According to HSE06 with spin–orbit coupling, conduction electrons in gold monosulfide (C2/m, #12) has a thermoelectric power (TEP) at 600 K with doping of 1e+18 per cubic centimetre of -574 μV/K, a thermoelectric power (TEP) at 600 K with doping of 1e+19 per cubic centimetre of -376 μV/K, a thermoelectric power (TEP) at 600 K with doping of 1e+20 per cubic centimetre of -186 μV/K and a thermoelectric power (TEP) at 600 K with doping of 1e+21 per cubic centimetre of -53 μV/K.
At the r2SCAN+rVV10 level, BaCu₂EuSb₂ (P3̄m1, #164) shows a per-atom electron population of the occupied Ba(5p) states of 6.0, a band center ε_5p − EF of occupied Ba states of -14.20 eV, a per-atom electron population of the occupied Eu(5d) states of 1.7, a per-atom electron population of the occupied Eu(4f) states of 6.9, a band center ε_4f − EF of occupied Eu states of -0.33 eV and a per-atom electron population of the occupied Cu(3d) states of 9.8.
According to r2SCAN, Bi₃Br₂LiO₄ (Amm2, #38) has a G of 25.0 GPa, a Young's modulus of elasticity of 63.9 GPa, a lateral contraction ratio ν of 0.28, a theoretical density of 7.42 g/cc, a hydrostatic bulk modulus of 41.7 GPa and a universal anisotropic index of 2.3.
At the r2SCAN level, As₂Mn (Pnnm, #58) shows a G of 48 GPa and a Young's modulus of elasticity of 118 GPa.
According to HSEsol, Ba₃GaN₃ (P2₁/c, #14) has a calculated minimum vertical gap between the valence and conduction bands of 2.33 eV, a theoretical density of 6.48 g/cc and an energy relative to competing phases of 51 meV atom⁻¹.
According to HSE06, Ag₂Cl₈CsMo (P1̄, #2) has a largest sphere-integrated Mo moment magnitude of 1.32 μB, a largest sphere-integrated Cl moment magnitude of 0.21 μB and a largest sphere-integrated Ag moment magnitude of 0.16 μB.
According to r2SCAN+rVV10, BiGaS₅Sr₂ (Cmc2₁, #36) has a bulk modulus B0 of 51 GPa.
According to r2SCAN, dicesium lithium chromicyanide (P2₁/c, #14) has an energy above hull (E_hull) of 160 meV atom⁻¹, a cohesion energy of 5.30 eV atom⁻¹ and a theoretical density of 2.61 g/cc.
According to HSE06, zinc selenite (C2/m, #12) has a calculated bandgap energy of 4.5 eV.
At the PET-OMAD-S (machine-learned potential) level, Ag₃AuBaMg₆ (P6̄m2, #187) shows a second-order elastic constant C44 of 26.56 GPa, a frequency of the highest optical mode at Γ in the computed cell of 257.4 cm^-1, an E_mix (ref. BaMg₆Ag₄ and BaMg₆Au₄, both P6̄m2) of -14.41 meV atom⁻¹, a Poisson's ratio from the Hill-averaged bulk and shear moduli of 0.309, a polycrystalline longitudinal sound velocity of 3.755 km s⁻¹ and a polycrystalline shear wave velocity of 1.976 km s⁻¹.
At the r2SCAN+rVV10 level, a vertical In2Se3-oct/BiBrTe heterostructure of monolayers shows an E_bind of 12.6 meV/Å², an interlayer distance of 3.58 Å and a potential step due to the interface dipole of 0.191 eV.
At the r2SCAN level, N₆NbSc₅ (C2/m, #12) shows an unscreened intraband plasma energy of 4.90 eV, a smallest principal Drude plasma energy ħω_p of 4.79 eV, a lowest volume plasmon energy Ep of 1.84 eV, a width of the transparent window on the high-energy side of the plasmon of 0.00 eV, an absorptance averaged over the solar spectrum in the opaque limit of 51 % and a visible transmittance T_vis at a film thickness of 10 nm of 80 %.
Experimentally, Ba2CaWO6 (I4/m) has an optical gap of 3.6 eV (at room temperature, from the onset of optical absorption). At the r2SCAN level, Ba2CaWO6 (I4/m) shows an Eg (r2SCAN, no SOC) of 3.34 eV.
According to ensemble Monte Carlo (on r2SCAN's valleys corrected by HSE06), Ag₂MgS₄Sn (I4̄, #82) (bands: hse06, direction: fastest, kelvin: 300, field: 100, length: 50) has an electron vd,max of 1.64 10⁷ cm/s, a field E at which electron vd reaches 90% of v_max of 47 kV/cm, a field strength at which the electron drift velocity vd peaks of 66 kV/cm, a percentage fall in electron velocity from its maximum on doubling the field of 26 %, an electron drift velocity at 100 kV/cm of 1.43 10⁷ cm/s and an average electron energy at 100 kV/cm of 0.443 eV.
At the r2SCAN level, Cl₆MnTi (R3̄, #148) shows a highest spin magnetic moment among all atomic sites of 4.475 μB.
At the r2SCAN+rVV10 with HSE06 band edges level, the spinel Mg₂GeO₄(111)/hexagonal perovskite Ba₅Ta₄O₁₅(0001) interface shows a valence-band edge of Mg₂GeO₄ above that of Ba₅Ta₄O₁₅ of 0.905 eV and a conduction-band edge of Mg₂GeO₄ above that of Ba₅Ta₄O₁₅ of 1.81 eV.